Compound & Space group & Case & Theory & Result & measured \\
\hline
Ta3IrGe2C & Fd-3m & - & PBEsol & magnetic moment per atom 0.00 μB per atom & - \\
MnTa2O6 & Pbcn & - & r2SCAN+U & cell volume per atom 11.7 A^3/atom & volume = 11.71 Å³/atom (diffraction) \\
Ti$_2$Ir intermetallic & Fd$\bar{3}$m & -1.2% biaxial strain in the (111) plane & r2SCAN & a 11.61 Å; volumetric mass density 9.794 g/cm3; average nearest-neighbour interatomic distance 2.573 Å; distance from iridium to the closest atom in its first coordination shell 2.563 Å; maximum distance from Ir to its first-shell neighbors 2.599 Å; strain component in the direction normal to (111) 1.448 % & - \\
LaVN3 & P1 & - & r2SCAN & elastic stiffness constant C$_{11}$ 171 GPa; elastic stiffness constant C$_{12}$ 97.7 GPa; elastic stiffness constant C$_{13}$ 92.2 GPa; elastic stiffness constant C$_{22}$ 156 GPa; elastic stiffness constant C$_{23}$ 68.8 GPa; elastic stiffness constant C$_{33}$ 155 GPa & - \\